DFT results

AlZr2Mg [#123] by r²SCAN => energy above hull 66 meV/atom, cohesive energy 4.41 eV/atom, states at Fermi level 0.62 per eV per atom, unenhanced Sommerfeld coefficient 5.88 mJ/(mol K²), density 4.65 g/cm³
Ga3Co4Ge [#166] by PBEsol+DMFT => electronic heat capacity coefficient γ 46.344 mJ/(mol K²)
zircon-type hafnium orthosilicate (HfSiO4) by r²SCAN => volume at 300 K 10.85 Å³/atom, density at 300 K 6.90 g/cm³, static bulk modulus 235 GPa, bulk modulus at 0 K 230 GPa, bulk modulus at 300 K 229 GPa, heat capacity at constant pressure at 300 K 100.2 J/(mol K); vs lab value: volume = 10.73 Å³/atom (diffraction), density = 6.95 g/cm³ (zircon type (hafnon), synthetic)
HgRu4Sc5 [#123] by r²SCAN => energy above hull 2 meV/atom, cohesive energy 5.18 eV/atom, states at Fermi level 0.58 per eV per atom, unenhanced Sommerfeld coefficient 13.6 mJ/(mol K²), density 7.96 g/cm³, formation energy with spin-orbit coupling -0.612 eV/atom
AlCuCo [#107] by PBEsol+DMFT => electronic heat capacity coefficient γ 4.056 mJ/(mol K²)
Sn8Pd3Ca3 [#12] by r²SCAN => energy above hull 96 meV/atom, cohesive energy 3.68 eV/atom, states at Fermi level 0.42 per eV per atom, unenhanced Sommerfeld coefficient 13.9 mJ/(mol K²), density 6.86 g/cm³, formation energy with spin-orbit coupling -0.490 eV/atom
Al5PtFe4 [#123] by r²SCAN => energy above hull 91 meV/atom, cohesive energy 4.59 eV/atom, states at Fermi level 0.46 per eV per atom, unenhanced Sommerfeld coefficient 10.7 mJ/(mol K²), density 7.24 g/cm³, formation energy with spin-orbit coupling -0.358 eV/atom
Ga13Mg2 [#166] by r²SCAN => energy above hull 101 meV/atom, cohesive energy 2.65 eV/atom, states at Fermi level 0.40 per eV per atom, unenhanced Sommerfeld coefficient 14.1 mJ/(mol K²), density 5.41 g/cm³
K3NpO4(OH)2·2H2O [#14] by r²SCAN => isochoric heat capacity (50 K) 70 J/(mol K), isochoric heat capacity (100 K) 153 J/(mol K), isochoric heat capacity (200 K) 236 J/(mol K), isochoric heat capacity (298 K) 283 J/(mol K), isochoric heat capacity (600 K) 353 J/(mol K), isochoric heat capacity (1000 K) 389 J/(mol K)
CoNb5 [#65] by r²SCAN => energy above hull 49 meV/atom, cohesive energy 6.15 eV/atom, states at Fermi level 0.89 per eV per atom, unenhanced Sommerfeld coefficient 12.66 mJ/(mol K²), density 8.60 g/cm³
Ra3PI2 [#12] by r2SCAN+rVV10 => energy above hull 25 meV/atom, cohesive energy 3.45 eV/atom, states at Fermi level 0.46 per eV per atom, unenhanced Sommerfeld coefficient 6.48 mJ/(mol K²), density 6.10 g/cm³, formation energy with spin-orbit coupling -1.530 eV/atom
Cd3HgTe4 [#215] by r2SCAN+rVV10 => vibrational entropy (50 K) 96.0 J/(mol K), vibrational entropy (100 K) 192.8 J/(mol K), vibrational entropy (200 K) 317.6 J/(mol K), vibrational entropy (298 K) 394.4 J/(mol K), vibrational entropy (600 K) 532.0 J/(mol K), vibrational entropy (1000 K) 633.6 J/(mol K)
NbNi2B2 [I4/mmm] by r²SCAN => energy above hull 13 meV/atom, cohesive energy 6.18 eV/atom, states at Fermi level 0.42 per eV per atom, unenhanced Sommerfeld coefficient 4.95 mJ/(mol K²), density 7.98 g/cm³
LuCeSe2 [#166] by r²SCAN => energy above hull 0.0 meV/atom, cohesive energy 5.32 eV/atom, states at Fermi level 0.66 per eV per atom, unenhanced Sommerfeld coefficient 6.20 mJ/(mol K²), density 7.97 g/cm³
SrMg2Zr3N6 [C2/m] by r²SCAN => mean linear thermal expansion coefficient at 300 K 11.87 10⁻⁶/K, mean Grüneisen parameter at 300 K 2.376, heat capacity at constant pressure at 300 K 246.0 J/(mol K), entropy at 298.15 K 244.1 J/(mol K)
Y3LaP4 [#221] by PET-OMAD-S (machine-learned potential) => mean linear thermal expansion coefficient at 300 K 4.441 10⁻⁶/K, mean Grüneisen parameter at 300 K 0.706, heat capacity at constant pressure at 300 K 186.72 J/(mol K), entropy at 298.15 K 250.56 J/(mol K)
ZrNiZn4 [Pmma] by r²SCAN => energy above hull 25 meV/atom, cohesive energy 2.99 eV/atom, states at Fermi level 0.47 per eV per atom, unenhanced Sommerfeld coefficient 6.60 mJ/(mol K²), density 7.68 g/cm³
Pd2HfLa [#123] by PBEsol+DMFT => electronic heat capacity coefficient γ 7.700 mJ/(mol K²)
Mg5BaSi3 [#63] by r²SCAN => vibrational entropy (50 K) 25.2 J/(mol K), vibrational entropy (100 K) 81.9 J/(mol K), vibrational entropy (200 K) 189.0 J/(mol K), vibrational entropy (298 K) 267.3 J/(mol K), vibrational entropy (600 K) 416.7 J/(mol K), vibrational entropy (1000 K) 530.1 J/(mol K)
RuZrSi [#62] by r²SCAN => energy above hull 15 meV/atom, cohesive energy 6.54 eV/atom, states at Fermi level 0.31 per eV per atom, unenhanced Sommerfeld coefficient 2.19 mJ/(mol K²), density 7.57 g/cm³
AlEr2Si2 [#71] by r²SCAN => energy above hull 0.0 meV/atom, states at Fermi level 0.45 per eV per atom, unenhanced Sommerfeld coefficient 5.35 mJ/(mol K²), density 7.06 g/cm³
4H-silicon carbide (SiC) [#186], at 7.5 GPa by r²SCAN => entropy at 298.15 K 15.700 J/(mol K); vs lab value: SiC (phase not stated) at ambient pressure: standard entropy = 16.55 J/(mol K) (298 K)
VMnTlSe3 [#63] by r²SCAN => energy above hull 57 meV/atom, cohesive energy 3.73 eV/atom, states at Fermi level 0.22 per eV per atom, unenhanced Sommerfeld coefficient 3.06 mJ/(mol K²), density 6.45 g/cm³, formation energy with spin-orbit coupling -0.778 eV/atom
Ir2Ni [Cmcm] by PBEsol+DMFT => electronic heat capacity coefficient γ 9.414 mJ/(mol K²)
CaLaAsTe [R3m] by r2SCAN+rVV10 => vibrational entropy (50 K) 20.0 J/(mol K), vibrational entropy (100 K) 60.8 J/(mol K), vibrational entropy (200 K) 120.0 J/(mol K), vibrational entropy (298 K) 158.0 J/(mol K), vibrational entropy (600 K) 226.4 J/(mol K), vibrational entropy (1000 K) 277.2 J/(mol K)
ZnPt3Sr2As4 [#115] by r²SCAN => energy above hull 106 meV/atom, cohesive energy 4.18 eV/atom, states at Fermi level 0.24 per eV per atom, unenhanced Sommerfeld coefficient 5.5 mJ/(mol K²), density 9.29 g/cm³, formation energy with spin-orbit coupling -0.803 eV/atom
melt-quenched amorphous iron-scandium-phosphorus-carbon (65 at.% Fe, 11 at.% Sc, 18 at.% P and 6 at.% C) by r²SCAN (remark: a learned potential made the glass) => vibrational entropy at 300 K 3.33 k_B per atom, zero-point energy 42.6 meV/atom
TiErSi [#129] by r2SCAN+DMFT at 600 K with a fixed double counting (remark: 4f levels left out) => magnetic ions' share of the states at the poorer edge of the gap by DMFT, taken as 0 if there is no gap or a wide band sets it 0.00 %, electronic heat capacity coefficient by DMFT 8.31 mJ/(mol K²)
IrNi2Fe [#119] by r²SCAN => energy above hull 45 meV/atom, cohesive energy 5.35 eV/atom, states at Fermi level 0.78 per eV per atom, unenhanced Sommerfeld coefficient 7.40 mJ/(mol K²), density 12.72 g/cm³, formation energy with spin-orbit coupling -0.082 eV/atom
ZnMg2N2 [#139] by r²SCAN => isochoric heat capacity (50 K) 11.0 J/(mol K), isochoric heat capacity (100 K) 36.5 J/(mol K), isochoric heat capacity (200 K) 77.0 J/(mol K), isochoric heat capacity (298 K) 96.5 J/(mol K), isochoric heat capacity (600 K) 116.0 J/(mol K), isochoric heat capacity (1000 K) 121.5 J/(mol K)
Au5Ag6Pd [#12] by r²SCAN => energy above hull 17 meV/atom, cohesive energy 3.28 eV/atom, states at Fermi level 0.26 per eV per atom, unenhanced Sommerfeld coefficient 7.4 mJ/(mol K²), density 14.05 g/cm³, formation energy with spin-orbit coupling -0.079 eV/atom
Zn3Ag4Zr2 [#69] by r²SCAN => energy above hull 3 meV/atom, cohesive energy 3.23 eV/atom, states at Fermi level 0.43 per eV per atom, unenhanced Sommerfeld coefficient 9.18 mJ/(mol K²), density 8.85 g/cm³